Computed values

crystal	space group	case	method	result	measured
CdSb-type ZnAs	-	at p = 12 GPa	r²SCAN	lattice constant a 5.431 Å; b-axis length 6.990 Å; c 7.230 Å; theoretical density 6.791 g/cm³; mean NN distance 2.370 Å; minimum first-shell distance around As 2.370 Å	ZnAs (Pbca): a = 5.673, b = 7.275, c = 7.557 Å (300 K, diffraction, on the paper's own axes)
Ca3V2O8	C2/m	-	r²SCAN	lattice constant a 9.800 Å; b-axis length 5.506 Å; c 6.880 Å; theoretical density 3.442 g/cm³; mean NN distance 1.845 Å; lattice parameter β (conventional cell) 114.5 deg	Ca3V2O8 (II, trigonal, R3c): density = 3.172 g/cm³
NpRh2Ge2	I4/mmm	[001] axis strained uniaxially by +3%	PBEsol	lattice constant a 4.014 Å; c 10.74 Å; theoretical density 11.29 g/cm³; mean NN distance 2.577 Å; minimum first-shell distance around Rh 2.441 Å; maximum first-shell Rh–neighbour separation r_max 2.441 Å	-
U2N2Te	I4/mmm	-	PBEsol	lattice constant a 3.829 Å; c 12.37 Å; theoretical density 11.57 g/cm³; mean NN distance 2.451 Å; minimum first-shell distance around U 2.230 Å; maximum first-shell U–neighbour separation r_max 2.230 Å	a = 3.967, c = 12.58 Å (diffraction), density = 10.64 g/cm³ ((Na0.25Bi0.75)2O2Cl type, X-ray density)
Sc4RhCu2Ga	R-3m	-	r²SCAN	lattice constant a 4.613 Å; c 22.66 Å; theoretical density 5.723 g/cm³; mean NN distance 2.783 Å	-
C4H10N2O4	P2_12_12_1	at p = 8 GPa	r2SCAN+D3(BJ)	lattice constant a 5.189 Å; b-axis length 9.495 Å; c 10.47 Å; theoretical density 1.934 g/cm³; mean NN distance 1.088 Å; minimum first-shell distance around C 1.081 Å	C4H10N2O4 (P212121): a = 5.593, b = 9.827, c = 11.808 Å (diffraction, on the paper's own axes)
K2TaCl6	Fm-3m	-	r²SCAN	lattice constant a 9.870 Å; theoretical density 3.260 g/cm³; mean NN distance 2.644 Å; minimum first-shell distance around K 3.490 Å; maximum first-shell K–neighbour separation r_max 3.490 Å	a = 9.979 Å (cubic K2PtCl6-type, 300 K, powder XRD); K2TaCl6 (phase not stated): density = 3.017 g/cm³
ordered ZrI2Br0.5Cl0.5	Pm	at p = 3 GPa	r2SCAN+D3(BJ)	lattice constant a 6.759 Å; b-axis length 6.291 Å; c 6.720 Å; theoretical density 5.331 g/cm³; mean NN distance 2.726 Å; minimum first-shell distance around I 2.855 Å	-
IrNi2Zn4	I4/mmm	substitutional Mn on the Ir site, site fraction 1/4	r²SCAN	lattice constant a 5.623 Å; c 6.119 Å; average distance from the dopant site to its 12 nearest neighbors 2.590 Å; volume change per atom -0.137 %	-
spinel-type K2Cd(CN)4	-	-	r2SCAN+D3	lattice constant a 12.792 Å	a = 12.87 Å (H1_1 (spinel type), diffraction)
alpha-MgCl2	R-3m	-	HSE06+D3	lattice constant a 3.630 Å; c 18.03 Å; theoretical density 2.304 g/cm³; mean NN distance 2.498 Å; minimum first-shell distance around Mg 2.498 Å; maximum first-shell Mg–neighbour separation r_max 2.498 Å	a = 3.632, c = 17.795 Å (chloromagnesite, 298 K, X-ray diffraction), density = 2.32 g/cm³ (rhombohedral)
ordered SnSSe0.25Te0.75	P3m1	-	r2SCAN+D3(BJ)	lattice constant a 3.838 Å; c 25.26 Å; theoretical density 5.489 g/cm³; mean NN distance 2.709 Å; minimum first-shell distance around Sn 2.617 Å; maximum first-shell Sn–neighbour separation r_max 2.893 Å	-
Ruddlesden-Popper Sr2TiO4	I4/mmm	-	r2SCAN+D3	lattice constant a 3.875 Å; c 12.542 Å	a = 3.884, c = 12.6 Å (diffraction)
Hf2PtSe3STe2	Cm	+3% biaxial strain in the (001) plane	r2SCAN+D3(BJ)	lattice constant a 19.58 Å; b-axis length 3.909 Å; c 6.175 Å; theoretical density 7.567 g/cm³; mean NN distance 2.597 Å; minimum first-shell distance around Te 2.689 Å	-
Ag2GaBO4	I-4	-	r²SCAN	lattice constant a 4.894 Å; c 7.508 Å	-
SnGeSi3	R3m	-	r²SCAN	lattice constant a 4.039 Å; c 49.61 Å; theoretical density 3.917 g/cm³; mean NN distance 2.417 Å	-